DFT results

With r2SCAN, we obtain for tetragonal magnesium zinc molybdenum nitride MgZn2MoN4 (space group I-42m) a calculated bandgap energy of 2.02 eV.
Calculations on NbNi2 (space group P6/mmm) (on the lattice of MoNi2) with HSE06 yield a calculated bandgap energy of 0.00 eV.
With HSE06, we obtain for C15H10N4O2 (space group P-1) a calculated bandgap energy of 3.76 eV.
With HSE06, we obtain for trigonal SrRbSbCl6 (space group P312) (on the lattice of RbCaSbCl6) a calculated bandgap energy of 4.42 eV.
With HSE06, we obtain for C7H14Cl2N6OS2 (space group P-1) a calculated bandgap energy of 3.97 eV.
With HSE06, we obtain for hexagonal intermetallic NiPt3 (space group P-6m2) a calculated bandgap energy of 0.00 eV.
Calculations on cubic barium titanium tin oxide Ba2TiSnO6 (space group Fm-3m) with CAM-B3LYP yield a calculated bandgap energy of 7.85 eV.
Calculations on monoclinic lithium barium chromium fluoride LiBaCrF6 (space group P2_1/c) with HSE06 yield a calculated bandgap energy of 5.90 eV.
With MS1, we obtain for CuPtF6 (space group R-3) (+2% uniaxial strain along [0001]) a calculated bandgap energy of 0.00 eV.
Calculations on monoclinic calcium lanthanum manganese oxide CaLa3Mn4O10 (space group Pc) with r2SCAN+U yield a calculated bandgap energy of 0.92 eV.
With r2SCANh, we obtain for orthorhombic CdCs2Ge3S8 (space group P2_12_12_1) (on the r2SCAN+rVV10 structure) a calculated bandgap energy of 3.36 eV. When CdCs2Ge3S8 (P212121) is measured, the band gap is 3.38 eV (orthorhombic).
Calculations on tetragonal niobium monoarsenide (NbAs) (space group I4_1md) (+2% biaxial strain in the (110) plane) with PBEsol yield a calculated bandgap energy of 0.00 eV. Measurements on unstrained NbAs (I41md) find a band gap of 0 eV (metallic, no gap).
With v2-sregTM, we obtain for orthorhombic ordered Hf0.5Ti0.5Te2 (space group Imma) a calculated bandgap energy of 0.00 eV.
Calculations on rhombohedral ordered ScHf0.5Zr0.5 (space group R3m) with r2SCAN yield a calculated bandgap energy of 0.00 eV.
With HSE12s, we obtain for orthorhombic PbSnSeTe (space group Pmn2_1) a calculated bandgap energy of 0.94 eV.
Calculations on trigonal magnesium cadmium zinc sulfide MgCd3Zn2S6 (space group P3m1) (-3% biaxial strain in the (11-20) plane) with HSE06 yield a calculated bandgap energy of 2.53 eV.
Calculations on Sr4SbNTe (space group Cmcm) with HSE06 yield a calculated bandgap energy of 1.17 eV.
Calculations on orthorhombic BiLaSrBaO6 (space group P222) with HSE06 yield a calculated bandgap energy of 3.56 eV.
Calculations on Rb2InBiH (space group P21/m) with HSE06 yield a calculated bandgap energy of 0.00 eV.
With HSE06, we obtain for clinopyroxene zinc metasilicate a calculated bandgap energy of 5.54 eV.
Calculations on tetragonal intermetallic MgNb2Ir2 (space group P4/mbm) with OFR2 yield a calculated bandgap energy of 0.00 eV.
With r2SCAN+rVV10, we obtain for monoclinic ZnN2H6Se4 (space group P2_1) a calculated bandgap energy of 1.27 eV.
Calculations on monoclinic C12H8Br2O2S (space group C2/c) with r2SCAN+rVV10 yield a calculated bandgap energy of 3.59 eV.
With LDA, we obtain for trigonal Sn3ZrS7Se (space group P3m1) (+3.38% shear strain between [11-20] and [1-100]) a calculated bandgap energy of 0.41 eV.
Calculations on monoclinic Zn4Sb7AsO16 (space group Pm) with HSE06 yield a calculated bandgap energy of 3.56 eV.
With r2SCAN, we obtain for orthorhombic intermetallic Ti3Zn2Al (space group Cmmm) a calculated bandgap energy of 0.00 eV.
With B3PW91, we obtain for monoclinic rubidium aluminum phosphide RbAlP (space group C2/m) a calculated bandgap energy of 1.65 eV.
Calculations on La2NiGaSe5 (space group Cmc21) with HSE06 yield a calculated bandgap energy of 0.88 eV.
Calculations on a randomly mixed alloy of Sr2V0.5Cr0.5O4 (space group I4/mmm) with HSE06 yield a calculated bandgap energy of 1.55 eV.
Calculations on monoclinic intermetallic NiPt5 (space group C2/m) with HSE06 yield a calculated bandgap energy of 0.00 eV.
With r2SCAN, we obtain for MgRuPtGa (space group Pmmm) a calculated bandgap energy of 0.00 eV.
Calculations on monoclinic ZnCu2SiSeSTe2 (space group Cm) with HSE06 yield a calculated bandgap energy of 1.06 eV.